DFT results

Li4IrGa2 [R-3m]
functional: r2SCAN meta-GGA
cell volume per atom: 14.6 Å3/atom

FePd6Au [P4/mmm]
functional: r2SCAN meta-GGA
free-carrier plasma frequency: 5.44 eV
root-mean-square Fermi velocity: 4.68 ×10⁵ m/s
resistivity–mean free path product (ρλ): 10.1 ×10⁻¹⁶ Ω m²
plasma frequency along the direction where it is lowest: 5.29 eV
maximum plasma frequency: 5.51 eV
ρ0λ along the best axis: 9.73 ×10⁻¹⁶ Ω m²

Mg3Se2S [Cc], Tm_Mg defect, 4a (0, 0.08, 0)
functional: r²SCAN+rVV10 with HSE06 band edges
remark: further charges may be stable
spectral width of the emission at T = 300 K (h⁺ capture, initial q = 0): 0.52 eV

monolayer arsenene stacked on monolayer SnS2
functional: r²SCAN+rVV10 with HSE06 band edges
remark: this method failed a lab check: barrier for holes
valence band lineup (SnS2 measured from arsenene): -1.707 eV

YGa2Ge2 [P-3m1]
functional: DFT-LDA
calculated bandgap: 0.00 eV

Rb3UO4 [Cmmm]
functional: HSE06 hybrid DFT
calculated smallest direct gap: 2.80 eV

corundum-type Mg4Nb2O9(0001) with a cubic BaF2(111) overlayer
functional: r²SCAN+rVV10 with HSE06 band edges
valence band lineup (BaF2 measured from Mg4Nb2O9): -2.39 eV
conduction band lineup (BaF2 measured from Mg4Nb2O9): 1.20 eV

NbW4Cr [P4/mmm]
functional: r2SCAN meta-GGA
calculated Eg (with SOC): 0.00 eV

TiS on GaN(0001)
functional: r2SCAN meta-GGA
areal energy density of the interface: -0.05 J/m^2

C8H10N2O6 [P1], +2.4% uniaxial strain parallel to [100]
functional: rVV10
cell volume per atom: 9.1 Å3/atom
observed: unstrained C8H10N2O6 (P1): volume 9.63 Å³/atom (293 K, diffraction)

CaIn2 [P63/mmc]
functional: HSE06 with spin–orbit coupling
number density of carriers of each sign without doping at 300 K: 4.2e+20 cm⁻³
number density of carriers of each sign without doping at 600 K: 4.4e+20 cm⁻³
number density of carriers of each sign without doping at 900 K: 4.8e+20 cm⁻³

Pb0.743Cd0.257Se [Fm-3m], random alloy
functional: r²SCAN+rVV10
ΔH_mix: 14.3 meV per atom
Ω (regular solution model): 0.149 eV per shared site
theoretical density: 7.97 g/cc
relative excess volume V^E/V_Vegard: 0.3 %